DFT results

r²SCAN with spin–orbit coupling run on PdPtS2 [Pmmm] (remark: The undoped crystal's own electrons and holes change the coefficient by 10 μV/K or more up to 10¹⁹ per cm³ at 300 K, up to 10²⁰ at 600 K and up to 10²⁰ at 900 K, and the second set's often at heavier doping and lower temperature too. Those values hang on the gap, and on giving electrons and holes the same relaxation time. r2SCAN usually makes a gap too narrow. HSE06 gives these bands a gap of 0.96 eV) finished: undoped conductivity over relaxation time (a, 300 K) = 0.11 ×10¹⁸ per Ω m s, undoped conductivity over relaxation time (a, 600 K) = 1.5 ×10¹⁸ per Ω m s, undoped conductivity over relaxation time (a, 900 K) = 4.9 ×10¹⁸ per Ω m s, undoped conductivity over relaxation time (b, 300 K) = 0.076 ×10¹⁸ per Ω m s, undoped conductivity over relaxation time (b, 600 K) = 1.1 ×10¹⁸ per Ω m s, undoped conductivity over relaxation time (b, 900 K) = 3.6 ×10¹⁸ per Ω m s
r²SCAN with HSE06's shift run on glassy Ge30Sb16Te48Se6 (at.%) (remark: a learned potential made the glass) finished: refractive index at 1550 nm = 4.677
r²SCAN+rVV10 run on Fm-3m Al(111) on P63/mmc InSe(0001), fit 2 finished: shortest distance across = 2.93 Å, interface dipole = -0.324 eV
DFT (r2SCAN) run on Pt5InSi [P4/mmm] finished: resistivity rise at 300 K = 0.35 % per K, resistivity at 77 K = 3.1 μΩ cm, resistivity of 8nm wire along best of three axes at 300 K = 30 μΩ cm, current weighted mean free path at 300 K = 11 nm, Drude lifetime at 300 K = 15 fs, electronic thermal conductivity by Wiedemann Franz at 300 K = 47 W/(m K)
r²SCAN+rVV10 with HSE06 band edges run on Pm-3m ScPt3(100) on I4/mmm La2O2Te(102) (remark: this method failed a lab check: a barrier's change between two metals on one substrate) finished: electron barrier = 1.82 eV, hole barrier = 0.80 eV
r²SCAN+rVV10 run on C9H12ClN3O4 [P-1] finished: mean electron mass = 6.00 electron masses
r²SCAN+rVV10 run on BrI2Pd [Pmmn] finished: field gradient Vzz (Br) = -43.6 ×10²¹ V/m², field gradient's asymmetry (Br) = 0.00, quadrupole coupling size (Br) = 326 MHz, highest NQR line (Br) = 163 MHz
DFT (LDA) run on Nb2S6W [P-6m2], at p = 2 GPa finished: calculated band gap = 0.00 eV
DFT (r2SCAN) run on Al2Au7Sn2 [P-1] finished: resistivity times mean free path along worst axis = 17.5 ×10⁻¹⁶ Ω m²
r²SCAN+U run on Cl6GaIn2Np [R3] finished: net moment = 0.40 μB per atom
r²SCAN+D3(BJ)-ATM run on Po2Rb3SeTaTe [Cm] finished: static permittivity = 7.7
r²SCAN+rVV10 shifted to the HSE06 gap run on AtBa2P [R-3m] finished: refractive index at long wavelengths = 2.39, electronic permittivity = 5.69, refractive index at 589 nm = 2.79, birefringence at long wavelengths = 0.001, birefringence at 589 nm = 0.073, onset of direct absorption at 1 per μm = 1.99 eV
DFT (LDA) run on AgSSeY [P3m1], 1:1 superlattice finished: mean electronic relative permittivity = 7.948, long-wavelength refractive index (mean over directions) = 2.819, birefringence (extraordinary less ordinary index) = -0.013
DFT (r2SCAN) run on schreibersite (Fe3P) finished: bulk modulus = 178 GPa [measured: bulk modulus = 162.1 GPa (single crystal, 300 K, single-crystal XRD in a diamond anvil cell with neon)]
BSE on r²SCAN run on BiNaO2 [C2/c] finished: linear dichroism of the O K edge = 0.83 Mb, depth of the O K edge's first peak under the conduction band by the Bethe-Salpeter equation = -1.3 eV
DFT (r2SCAN) run on Ba2Pd5Sn4 [Fmmm] finished: width of hyperbolic range = 0.00 eV, mean interband ε2 from 800 to 2500 nm = 29